Computed values

* ordered Cd₀.₂Zn₀.₈Se₀.₈S₀.₂ (space group No. 44): DFT (r2SCAN) vibrational free energy at 50 K 29 meV/atom, vibrational free energy at 100 K 24 meV/atom, vibrational free energy at 200 K 2 meV/atom, vibrational free energy at 298 K -30 meV/atom, vibrational free energy at 600 K -172 meV/atom, vibrational free energy at 1000 K -420 meV/atom
* PdGeTe₄ (space group No. 10): hybrid DFT (HSE06) theoretical band-gap energy 0.0 eV
* ZrTi₂O₆ (space group No. 8), at 10 gigapascals: DD-RSH-CAM theoretical direct gap E_g,dir 6.033 eV
* Mg₄In₃ (space group No. 71): DFT (r2SCAN) B_0 46 GPa
* Na₂ZrGe₂O₇ (space group No. 2): DFT (r2SCAN) elastic constant C11 165 GPa, elastic constant C12 67.2 GPa, elastic constant C13 40.3 GPa, elastic constant C22 121 GPa, elastic constant C23 44.5 GPa, elastic constant C33 139 GPa
* Gd₃YO₆ (space group No. 206): hybrid DFT (HSE06) theoretical band-gap energy 5.3 eV
* Ba3LaScS6 (space group R-3c), at 600 K: r²SCAN+rVV10 frequency ω at which the normalized cumulative κ_L reaches 50% 37 cm⁻¹, frequency ω at which the normalized cumulative κ_L reaches 90% 126 cm⁻¹
* C₁₈H₆Mn₃O₁₂ (space group No. 14): r²SCAN+rVV10 ΔE to next VB (same spin) 0.00 eV, energy separation between the spin-up and spin-down valence-band maxima 0.68 eV
* Rb₂LiCl₃ (space group No. 63): r²SCAN+rVV10 Bader volume averaged over Rb sites 26.7 Å³, Bader volume averaged over Li sites 3.6 Å³, Bader volume averaged over Cl sites 35.6 Å³
* TlAgTe₂ (space group No. 119): B3LYP volume per atom 33 Å3/atom; vs expt.: volume 29.23 Å³/atom (diffraction)
* Si, complex formed by platinum on a lattice site and carbon on a lattice site: hybrid DFT (HSE06) (remark: shallow levels aren't counted) most positive stable charge state 0 e, lowest stable charge state -1 e
* Ag₆OF₄ (space group No. 9): DFT (r2SCAN) E above hull 58 meV/atom, cohesive energy (E_coh) 2.98 eV per atom, density ρ 7.29 g/cm³
* Sc2SbSe (space group R3m): DFT (LDA) lowest zone-centre optic mode frequency (negative when imaginary) 128.1 cm⁻¹
* Cs₂MoSe₄ (space group No. 62), 300 K: r²SCAN+rVV10 3rd-order/2nd-order force ratio in percent for thermal displacements with classical statistics 21, percentage contribution of four-phonon processes to the scattering of heat-carrying phonons 17, wave-like tunneling share of κ_L in percent 29
* SrTi2O5 (space group Pmmn), (101) surface: DFT (r2SCAN) surface energy per unit area 0.9 J/m2
* IrAlCu₂ (space group No. 99): DFT (PBEsol) C13 165.7 GPa, C33 267.2 GPa, C44 117.3 GPa, direction-averaged Drude plasma frequency 5.130 eV, ab-plane unscreened plasma frequency 5.751 eV, bare c-axis plasma frequency ω_p,c 3.579 eV
* Sr₃Ga₂P₄ (space group No. 58): HSE06 + spin-orbit coupling intrinsic Seebeck coefficient at 600 K with DOS scattering -107 uV/K, intrinsic Seebeck coefficient at 900 K with DOS scattering -194 uV/K
* KZr₂(PO₄)₃ (space group No. 167): DFT (r2SCAN) vibrational free energy at 50 K 87 meV/atom, vibrational free energy at 100 K 85 meV/atom, vibrational free energy at 200 K 76 meV/atom, vibrational free energy at 298 K 60 meV/atom, vibrational free energy at 600 K -22 meV/atom, vibrational free energy at 1000 K -181 meV/atom
* RbSnIO6 (space group P6322), at 600 K: DFT (r2SCAN) median MFP of heat-carrying phonons 8.7 nm, median group speed of heat-conducting phonon modes 2.4 km s⁻¹, median τ_ph (heat carriers) 4.2 ps
* cubic RbMgF₃: DFT (r2SCAN) E above hull 0.0 meV/atom, cohesive energy (E_coh) 4.56 eV per atom, density ρ 4.14 g/cm³
* Ba₃Sn₂ (space group No. 127): DFT (r2SCAN) E_form -0.7 eV per atom
* LaAg5F8 (space group I-4m2): DFT (r2SCAN) nearest-neighbour bond length d(Ag–F) 2.35 Å, nearest-neighbour bond length d(La–F) 2.38 Å
* NaAcW₂O₈ (space group No. 82): r²SCAN shifted to the HSE06 gap direct absorption onset at α = 1 μm⁻¹ 6.02 eV, theoretical absorption threshold measured from the band-gap energy 0.08 eV, direct absorption onset at α = 10 μm⁻¹ 6.28 eV, direct contribution to the absorption coefficient at 589 nm 0.00 per μm, maximum theoretical PV efficiency for a 0.5-micrometer-thick absorber (direct absorption only) 0.0 %
* CrNb₂AlC₃ (space group No. 160): DFT (PBEsol) density ρ 6.529 g/cm³, ⟨d_NN⟩ 2.052 Å, lattice parameter a 3.229 Å, unit cell dimension c 25.42 Å, average nearest-neighbor distance at the 3-coordinate Cr site 1.865 Å
* MnCo₃Al₂ (space group No. 164), (101̄0) surface plane, outermost layer MnCo₂Al, subsurface Co₂Al₂: DFT (r2SCAN) Mn magnetic moment (topmost sites, within atomic spheres) 3.72 μ_B, Co magnetic moment (topmost sites, within atomic spheres) 1.57 μ_B
* Sn₂Te₃ (space group No. 166): rVV10 lattice parameter a 4.354 Å, unit cell dimension c 61.66 Å, density ρ 6.105 g/cm³, ⟨d_NN⟩ 3.042 Å
* Rb₂GeCl₄ (space group No. 62), (203) surface plane: r²SCAN+rVV10 surface energy per unit area 0.2 J/m2
* MgSiSbP (space group No. 24): DFT (r2SCAN) high-frequency dielectric constant ε_∞ (r2SCAN) 9.60
* Mg₃Sb₂ (space group No. 12): r²SCAN+rVV10 elastic constant C11 57.7 GPa, elastic constant C12 27.6 GPa, elastic constant C13 23.8 GPa, elastic constant C22 90.5 GPa, elastic constant C23 30.3 GPa, elastic constant C33 75.8 GPa
* Mg₂NiIn₈ (space group No. 123): DFT (r2SCAN) Im ε_inter at ħω = 0.5 eV 171, Im ε_inter at ħω = 0.75 eV 101, Im ε_inter at ħω = 1 eV 56, Im ε_inter at ħω = 1.25 eV 45, Im ε_inter at ħω = 1.5 eV 40, Im ε_inter at ħω = 2 eV 22
* NaLuP₂S₆ (space group No. 2): r²SCAN shifted to the HSE06 gap refractive index in the long-wavelength limit 2.30, ε_∞ 5.29, refractive index at 589 nm 2.40, birefringence in the long-wavelength limit 0.210, birefringence at a wavelength of 589 nm 0.234, V-number 18
* Rb₂Li₂SiO₄ (space group No. 2), silicon vacancy defect, Δμ at the growth limit of lowest defect ΔH_f: r²SCAN with HSE06 band edges (remark: further charges may be stable) formation energy E_f of the defect with charge -4 for a Fermi level at the top of the valence band 18.22 eV